Calculated properties

At the DFT (LDA) level, tetragonal CdLiPS<sub>4</sub> (I-4, #82) shows a cell volume per atom of 21.7 Å³/atom. According to DFT (r2SCAN), trigonal Si<sub>7</sub>C<sub>4</sub>N<sub>4</sub> (P3m1, #156) has a cell volume per atom of 10.4 Å³/atom. At the DFT (r2SCAN) level, DyRh2Sn (I4/mmm) shows a cell volume per atom of 17.9 Å³/atom. At the DFT (r2SCAN) level, Co9Ni4H3 (R-3m) shows a cell volume per atom of 9.1 Å³/atom. According to DFT (r2SCAN), monoclinic cesium cadmium titanium selenide Cs<sub>2</sub>CdTiSe<sub>4</sub> (C2/c, #15) has a cell volume per atom of 35.2 Å³/atom. According to DFT (r2SCAN), AlZrCSi (P4/mmm) has a cell volume per atom of 15.8 Å³/atom. According to HSE06+D3, monoclinic thallium mercury gold selenide TlHgAuSe<sub>2</sub> (P2/c, #13) has a cell volume per atom of 26.2 Å³/atom. According to PET-OMAD-S (machine-learned potential), hexagonal Mo<sub>2</sub>AsN (P-6m2, #187) has a cell volume per atom of 12.6 Å³/atom. At the r2SCAN+rVV10 level, orthorhombic sodium indium sulfide Na<sub>5</sub>InS<sub>4</sub> (P2<sub>1</sub>2<sub>1</sub>2, #18) shows a cell volume per atom of 23.9 Å³/atom. At the DFT (r2SCAN) level, hexagonal intermetallic ZrPd<sub>2</sub>Zn (P6<sub>3</sub>/mmc, #194) shows a cell volume per atom of 17.0 Å³/atom. At the r2SCAN+U level, MoFeCsBr6 (C2) shows a cell volume per atom of 32.9 Å³/atom. At the DFT (PBE) level, LiBeTaO4 (I-4) shows a cell volume per atom of 12.5 Å³/atom. According to DFT (r2SCAN), trigonal LuBiB<sub>2</sub>O<sub>6</sub> (P312, #149) has a cell volume per atom of 12.2 Å³/atom. At the r2SCAN+U level, tetragonal FeTaO<sub>4</sub> (iron(III) tantalate) (P-42<sub>1</sub>m, #113) shows a cell volume per atom of 11.1 Å³/atom. According to DFT (PBEsol), ZnTe (zinc telluride) has a cell volume per atom of 27.9 Å³/atom. As measured, ZnTe (F-43m) has a volume of 28.22 Å³/atom (diffraction). According to DFT (PBE), LiCrS2 (P-3m1) (remark: not the ground state) has a cell volume per atom of 15.9 Å³/atom. When it is measured, the volume is 15.57 Å³/atom (diffraction).